Computed values

| Compound | Space group | System | Functional | Remark | ω_max(Γ) [1/cm] | measured |
|---|---|---|---|---|---|---|
| Li2GeO3 | Cmc2_1, orthorhombic | - | PBE+D3 | without LO-TO splitting | 780 | - |
| V8Au | I4/mmm | - | PET-OMat-S (machine-learned potential) | without LO-TO splitting | 319 | - |
| BePb2Si2O7 | P-42_1m, tetragonal | - | r2SCAN meta-GGA | without LO-TO splitting | 1012 | - |
| AlRh2CaSi | I4mm, tetragonal | 5 GPa | DFT (PBEsol) | without LO-TO splitting | 414 | - |
| monoclinic Ga2S3 | Cc | - | r2SCAN meta-GGA | without LO-TO splitting | 401 | highest zone-centre phonon = 411 cm⁻¹ (powder, infrared spectroscopy) |
| rhombohedral BiFeO3 | R3c | - | PET-OMat-S (machine-learned potential) | without LO-TO splitting | 621 | highest zone-centre phonon = 598.84 cm⁻¹ (R3c, E mode, highest Raman-active mode) |
| Al4CuNi2Pt | P4mm, tetragonal | - | MACE-MPA-0 (machine-learned potential) | without LO-TO splitting | 338 | - |
| In5AlAs2Sb4 | P3m1 | - | MACE-MPA-0 (machine-learned potential) | without LO-TO splitting | 301 | - |
| V3SnO8 | P1, triclinic | - | PBEsol+U | without LO-TO splitting | 765 | - |
| YAgAs | P63/mmc | - | DFT (PBEsol) | without LO-TO splitting | 217 | - |
| MgCdZn4Se6 | Cm | - | MACE-MPA-0 (machine-learned potential) | without LO-TO splitting | 254 | - |
| Zn4CdTe5 | R3m, rhombohedral | - | Stillinger-Weber (force field) | without LO-TO splitting | 275 | - |
| Si3CGe2 | I-4m2, tetragonal | - | DFT (PBEsol) | without LO-TO splitting | 570 | - |
| ZnAgNiY | R3m, rhombohedral | - | HSE06 hybrid DFT | without LO-TO splitting | 192 | - |
| Al4B2N4AsP | Cm, monoclinic | - | DFT (PBEsol) | without LO-TO splitting | 796 | - |
| CaLa2GeO | P4/mmm | - | SevenNet-l3i5 (machine-learned potential) | without LO-TO splitting | 329 | - |